Simulation summary

r2SCAN+U run on B4Fe3LaO12 (space group No. 155), (11-23) surface plane, terminated by O over half a layer of O, La (out of LaO), half a layer of B, half a layer of O, O, BO, half a layer of Fe, O (out of 3 O) and O and, on the other side, terminated by 2 O (out of 3 O) over B, half a layer of Fe, O, half a layer of O, Fe, half a layer of B, O (out of LaO), half a layer of O and 3 O finished: mean E_surf = 0.98 J/m2, occupied surface-state level above the bulk VBM = 0.54 eV, lowest empty surface level below the bottom of the conduction band = 0.61 eV, azimuthally averaged mean surface stress (tensile > 0) = 0.9 N/m
r2SCAN+rVV10 run on EuAu3(CN)6·3H2O (space group No. 193) finished: C-site field-gradient asymmetry parameter = 0.06, principal EFG component Vzz at the O site = -15.0 ×10²¹ V/m², O-site field-gradient asymmetry parameter = 0.70, size of the O NMR quadrupolar coupling CQ = 9.28 MHz, highest nuclear quadrupole resonance frequency of oxygen = 2.58 MHz
r2SCAN meta-GGA run on Sc3Al (space group Immm) finished: plasma energy = 3.20 eV, vF,rms = 3.18 ×10⁵ m/s, product of electrical resistivity ρ and carrier mean free path λ = 16.1 ×10⁻¹⁶ Ω m², min. plasma freq. = 2.90 eV, largest principal value of ωp = 3.35 eV, ρ × λ (best axis) = 14.7 ×10⁻¹⁶ Ω m²
rev-vdW-DF2 run on PtTaTe5 (space group No. 63), (010) in-plane biaxial strain of -3% finished: calculated VBM–CBM gap = 0.00 eV
GGA-PBEsol run on PtRh2Ti3 (space group No. 123) finished: lowest zone-center optical phonon frequency (negative if imaginary) = 66.06 cm-1
GGA-PBEsol run on Au2CuFrSe2 (space group No. 12), +2% strain along [010], no Poisson relaxation (remark: without LO-TO splitting) finished: ω_max(Γ) = 306 cm-1
r2SCAN meta-GGA run on Au6GaSn (space group R-3) finished: spectral reflectance R(λ) at 450 nm = 69 %, spectral reflectance R(λ) at 550 nm = 70 %, spectral reflectance R(λ) at 633 nm = 69 %, spectral reflectance R(λ) at 650 nm = 69 %
r2SCAN meta-GGA run on Mn4ZnZr5 (space group No. 123) finished: highest spin moment in any atom-centred sphere = 3.70 Bohr magnetons
r2SCAN+rVV10 shifted to the HSE06 gap run on Tl4Tb3YS8 (space group R-3m) finished: ordinary index no at 589 nm (E ⊥ c) = 2.72, index of refraction along c at a wavelength of 589 nm = 2.82
r2SCAN meta-GGA run on I6InK3O18 (space group No. 2) finished: C24 = -0.4 GPa, C25 = -2.0 GPa, C26 = 2.4 GPa, C34 = -3.3 GPa, C35 = 1.9 GPa, C36 = 3.0 GPa
r2SCAN meta-GGA run on BaF6Sn (space group No. 148) finished: bulk elastic modulus = 43 GPa
HSE06 + SOC run on Bi3CaO6 (space group No. 148) finished: undoped Seebeck coefficient at room temperature in the density-of-states scattering model = 9 uV/K, undoped Seebeck coefficient at 600 K in the density-of-states scattering model = 16 uV/K, undoped Seebeck coefficient at 900 K in the density-of-states scattering model = 21 uV/K
GGA-PBEsol run on InMnV6 (space group No. 200), neutral vanadium monovacancy, 32-atom cell, μi = μi(pure element) finished: formation energy = 2.83 eV
r2SCAN meta-GGA run on Ca2OSb2Sc2 (space group No. 139) finished: principal EFG component Vzz at the O site = 1.68 ×10²¹ V/m², O-site field-gradient asymmetry parameter = 0.33, size of the O NMR quadrupolar coupling CQ = 1.04 MHz, highest nuclear quadrupole resonance frequency of oxygen = 0.305 MHz
r2SCAN+U run on CaFMgMnO4 (space group No. 15) finished: mean net atomic charge of Ca from Bader analysis = 1.66 e, mean net atomic charge of Mg from Bader analysis = 1.78 e, mean net atomic charge of Mn from Bader analysis = 1.99 e, mean net atomic charge of O from Bader analysis = -1.14 e, mean net atomic charge of F from Bader analysis = -0.88 e
r2SCAN+rVV10 run on B-terminated aluminium diboride-type AlB2(0001) covered by CuZn(110) finished: interface separation energy = 2.80 J/m2, W_adh (upper limit 2 × metal surface energy) = 2.80 J/m2, contact angle θ = 43 degrees, interfacial separation = 1.91 Å
r2SCAN meta-GGA run on MnPd14Rh (space group No. 38) finished: μ0M = 0.53 T, spin polarisation at the Fermi level = -65 %
r2SCAN meta-GGA run on Ba4Ga8Ge15 (space group No. 121) finished: cell volume per atom = 22.9 Å³/atom
r2SCAN with HSE06 band edges run on Ba2F10Mg3 (space group No. 12), Ba-on-Mg antisite defect, 4i site at (0.43, 0, 0.55), under the growth conditions most favorable for the defect finished: charge-state -1 formation energy (EF at the VB maximum) = 12.12 eV, charge-state -2 formation energy (EF at the VB maximum) = 21.85 eV
r2SCAN+rVV10 run on C6H21Cl3N2 (space group No. 4) finished: cell volume per atom = 9.3 Å³/atom; vs measured: volume = 9.87 Å³/atom (diffraction)
PET-OMat-S (machine-learned potential) run on AlAs3B3Sb (space group No. 6) (remark: without LO-TO splitting) finished: ω_max(Γ) = 635 cm-1
r2SCAN+rVV10 run on H2O4Pu (space group No. 12) finished: electron effective mass along a = 20 m₀
r2SCAN+rVV10 run on CdCu2Se2SiTe2 (space group No. 42), T/K = 600 finished: median heat-carrier MFP = 45 nm, thermal-conductivity-weighted median phonon group velocity = 1.9 km/s, τ_median of heat-conducting phonons = 21 ps
r2SCAN meta-GGA run on BaBi6O (space group R-3m) finished: cell volume per atom = 34.6 Å³/atom